Compound & Symmetry & experiment & Method & Remark & Result \\
\hline
B2 RuTi & Pm-3m & - & RPBE & - & density of states N(E) averaged over approximately E$_{F}$ ± 0.2 eV 0.256 states/eV per atom; mean Fermi velocity ⟨v$_{F}$⟩ 6.906 10⁵ m/s; ħω_p (directional average) 4.562 eV; direction-averaged ρλ 16.28 10⁻¹⁶ Ω m² \\
ReFeP & Pnma & - & r2SCAN+rVV10 & - & plasmonic quality factor −ε$_{1}$/ε$_{2}$ at 633 nm 0.00; optical reflectivity at a wavelength of 633 nm 61 % \\
ZnAl$_{2}$Te & P4/mmm & - & r2SCAN+rVV10, for the best-conducting or the mean polarisation & - & lowest plasmon energy (best-conducting or mean polarization) 15.61 eV \\
ordered Sr$_{0.5}$Ca$_{0.5}$TiO$_{3}$ & Amm2 & - & WC & - & calculated min. direct gap 2.422 eV \\
MgAuSb & F-43m & - & WC & doubtful & density of states N(E) averaged over approximately E$_{F}$ ± 0.4 eV 0.171 states/eV per atom \\
CuZn3 & Pnma & - & PBEsol, quasi-harmonic to first order & - & α$_{L}$ (directional mean, 300 K, PBEsol) 20.7 ppm/K; GGA-PBEsol mean Grüneisen coefficient at room temperature 2.22; thermal pressure coefficient αK_T at room temperature (PBEsol) 6.79 MPa/K \\
MgBe$_{2}$N$_{2}$ & I4/mmm & MgBe2N2 (P-3m1): volume 7.70 Å³/atom (diffraction) & r2SCAN+rVV10 & - & volume 10.6 Å³ per atom \\
α-Zr & - & a = 3.23, c = 5.14 Å (α), density 6490 kg/m³ (343 K) & PBEsol & - & cell length a 3.181 Å; c-axis length 5.124 Å; ρ 6.745 g/cc; nearest-neighbor distance averaged over all atoms 3.152 Å \\